Computed values

* FeLa2BaO6 [No. 148]: DFT (r2SCAN) largest atomic spin magnetic moment 1.911 μ_B
* MnGe7SeTe7 [No. 8]: DFT (PBEsol) largest atomic spin magnetic moment 4.062 μ_B
* SnAgMn2Se4 [No. 121]: DFT (r2SCAN) largest atomic spin magnetic moment 4.291 μ_B
* NdVO3 [Pm-3m]: DFT (r2SCAN) (remark: doubtful) largest atomic spin magnetic moment 3.082 μ_B
* Cr2ZrS4 [C2/m], spins alternating (001) planes: vdW-DF2 largest atomic spin magnetic moment 2.887 μ_B
* MnMgSe2 [No. 115]: CAM-B3LYP largest atomic spin magnetic moment 4.483 μ_B
* PtNiF6 [No. 148]: hybrid DFT (HSE06) largest atomic spin magnetic moment 1.804 μ_B
* TlMoOCl4 [No. 5], under uniaxial strain of +1% in the [001] direction: r²SCAN50 largest atomic spin magnetic moment 0.943 μ_B
* CsMnBr3 [P63/mmc], -2% biaxial strain in the (0001) plane: AM05+U+SOC (remark: not the ground state) largest atomic spin magnetic moment 4.600 μ_B, maximum absolute local orbital moment 0.007 μ_B; vs measured: unstrained CsMnBr3 (P63/mmc): ordered moment = 3.3 μB (for Mn, extrapolated to 0 K, by neutron scattering)
* CoFrF3 [No. 194]: r²SCAN+rVV10 largest atomic spin magnetic moment 2.669 μ_B
* Heusler FeCo2Ge [Fm-3m]: PBEsol+SOC largest atomic spin magnetic moment 2.749 μ_B, maximum absolute local orbital moment 0.071 μ_B
* AlCoMn2 [No. 216], under uniaxial strain of +1% in the [001] direction: mBJ largest atomic spin magnetic moment 3.319 μ_B